zincochromite (zinc chromite), +2.4% biaxial strain in the (001) plane / optB86b-vdW+U (remark: not the ground state) / net magnetic moment μ 0.86 μ_B/atom
Ti3ZnC in No. 221 / GGA-PBEsol / volume per atom 14.0 Å³ per atom
lithium fluoride (LiF), +2% biaxial strain in the (111) plane / GGA-PBEsol (remark: without LO-TO splitting) / highest phonon wavenumber at q = 0 (without LO–TO splitting) 288 1/cm; vs experiment: unstrained LiF (Fm-3m): highest zone-centre phonon 305.2 cm⁻¹
LiRe2Al2 in I4/mmm / r²SCAN+rVV10 / crystal density 10.16 g/cm³ / formation energy with respect to competing phases 27 meV atom⁻¹ / cohesive energy 5.27 eV atom⁻¹ / density of states at the Fermi energy 0.33 per eV per atom
delafossite cuprous aluminate in No. 166 / BLYP / bulk modulus B 141 GPa; vs experiment: bulk modulus 200 GPa (high-pressure X-ray diffraction)
Dy2Pd3PbBi in No. 160 / a learned potential, quasi-harmonic to first order, on a structure that the potential relaxed and DFT didn't / MLIP-predicted CLTE at room temperature, averaged over the three axes 13.5 ppm/K / mean α_L (ML potential, 300–1000 K) 13.7 ppm/K / mean Grüneisen constant at room temperature using a machine-learned force field 2.07 / constant-volume temperature derivative of pressure at room temperature from a machine-learned force field 3.88 MPa/K / linear thermal expansion coefficient along the a axis at room temperature from a machine-learning potential 17.1 ppm/K / coefficient of thermal expansion in the b direction at room temperature calculated with a machine learning interatomic potential 17.1 ppm/K
CdZn4S4Te in No. 160 / MACE-MPA-0 (machine-learned potential) / G_VRH 21.79 GPa / Hill Young's modulus E_H 57.62 GPa / single-crystal elastic constant C11 81.09 GPa / single-crystal elastic constant C12 39.89 GPa / single-crystal elastic constant C13 33.61 GPa / single-crystal elastic constant C33 112.3 GPa
rock-salt yttrium monosulfide, at 0.5 GPa / r²SCAN / DOS near E_F (about ±0.2 eV) 0.436 states/eV per atom / ⟨v_F⟩ 9.073 10⁵ m/s
Ba2SrSi in No. 62 / r²SCAN / crystal density 3.68 g/cm³ / cohesive energy 2.90 eV atom⁻¹
NaPS3 in No. 6 / r²SCAN+rVV10 / crystal density 2.34 g/cm³ / formation energy with respect to competing phases 95 meV atom⁻¹ / cohesive energy 3.38 eV atom⁻¹
Hf3S3Te2Se, isolated sheet / revTPSS (remark: doubtful: it includes the strain energy of another functional's geometry) / mixing energy relative to isostructural HfSTe and HfSSe sheets 4.269 meV atom⁻¹
GaAl2NP2 in No. 156, -2.25% biaxial strain in the (0001) plane / r²SCAN / energy relative to the unstrained structure 12.75 meV atom⁻¹ / mean in-plane stress σ_∥ (positive = tensile) -5.528 GPa
tetragonal lanthanum dicarbide / GGA-PBEsol / volume per atom 16.5 Å³ per atom; vs experiment: volume 16.95 Å³/atom (diffraction)
VP2O7 in No. 43 / r²SCAN / net magnetic moment μ 0.00 μ_B/atom
copper iodide (CuI) in No. 156 / HSE06+D3 / volume per atom 25.3 Å³ per atom; vs experiment: CuI (F-43m): volume 29.08 Å³/atom (diffraction)
δ′-niobium mononitride in No. 194, -2.4% biaxial strain in the (0001) plane / PET-MAD-S 1.6 (machine-learned potential) / volume per atom 10.3 Å³ per atom; vs experiment: unstrained NbN (P63/mmc): volume 10.55 Å³/atom (diffraction)